First-principles data

At the HSE level, Ti3AsN2 in P63/mmc shows a computed E_gap of 0.0 eV.

According to r²SCAN, MgRhPuO6 in P-31c has a computed E_gap of 0.9 eV.

At the HSE level, Ga6AlN3As4 in Imm2 shows a computed E_gap of 0.5 eV.

At the GW (G₀W₀@HSE06) level, Rb2BiIO6 in Fm-3m (lattice fixed to that of K2BiIO6) shows a computed E_gap of 3.1 eV.

According to HSE, Cd2P3Cl in C2/c has a computed E_gap of 1.9 eV. Experimentally, it has a band gap of 1.87 eV (powder).

According to HSE, Cs2CuSb in Cmcm has a computed E_gap of 1.9 eV.

At the DD-RSH-CAM+SOC level, K2Tl3InCl6 in C2 shows a computed E_gap of 4.3 eV.

According to BLYP+D3(BJ), α-AgGaO2 (uniaxial strain ∥ [1-100]: +1.5%) has a computed E_gap of 0.5 eV. Measurements on unstrained AgGaO2 (R-3m) find an optical gap of 2.38 eV (optical onset).

At the HSE level, In5AlP5Sb in Pmm2 (uniaxial strain ∥ [100]: +2%) shows a computed E_gap of 0.9 eV.

According to mBJ, Cu3SbSe3 in Pnma (geometry optimized with r2SCAN) has a computed E_gap of 0.7 eV. Measurements on it find an optical gap of 0.95 eV (roughly, from a Tauc plot for an indirect gap, at room temperature, by optical absorption, on a powder).

At the r²SCAN level, Cs3Rb2AtO6 in C2/m shows a computed E_gap of 1.6 eV.

At the r²SCAN level, Sr2ZrTcO6 in P4/mmm shows a computed E_gap of 1.5 eV.

At the HSE level, K2Sc2PaS6 in C2/m shows a computed E_gap of 1.6 eV.

According to SCAN0, AsSe in P21/c (uniaxial strain ∥ [010]: +1%) has a computed E_gap of 2.6 eV. Experimentally, unstrained AsSe (amorphous) has an optical gap of 1.55 eV (298 K, photon energy where absorption coefficient is about 8 cm-1, optical transmission).

According to rSCAN, LaCuOS in P4/nmm has a computed E_gap of 2.2 eV. In experiments on it, the band gap is 3.14 eV (tetragonal layered LaCuOS-type, powder, optical absorption edge).

At the r²SCAN level, Ta3Cr5 in Cmmm (uniaxial strain ∥ [010]: -1.5%) shows a computed E_gap of 0.0 eV.

According to HSE, Mg4TeSe3 in R3m has a computed E_gap of 2.4 eV.

According to r²SCAN, CdNb2O6 in Pbcn has a computed E_gap of 4.1 eV.

At the GW (G₀W₀@HSE06) level, Ba4Zr3Se10 in I4/mmm shows a computed E_gap of 0.8 eV.

According to GGA-PBEsol, CdTiSO6 in P-31c has a computed E_gap of 2.0 eV.

According to HSE, Sr4Li3AgTe4F4 in I-42m (uniaxial strain ∥ [110]: -2%) has a computed E_gap of 3.2 eV.

At the WC level, TiP-type ZrAs in P63/mmc (+1.8% [11-20]/[0001] shear strain) shows a computed E_gap of 0.0 eV. Experiment gives unstrained ZrAs (P63/mmc) a band gap of 0 eV (metallic, no gap).

At the HSE level, CuF2·2H2O in C2/m shows a computed E_gap of 5.3 eV.

According to HSE, KEuZnS3 in Cmcm has a computed E_gap of 1.0 eV.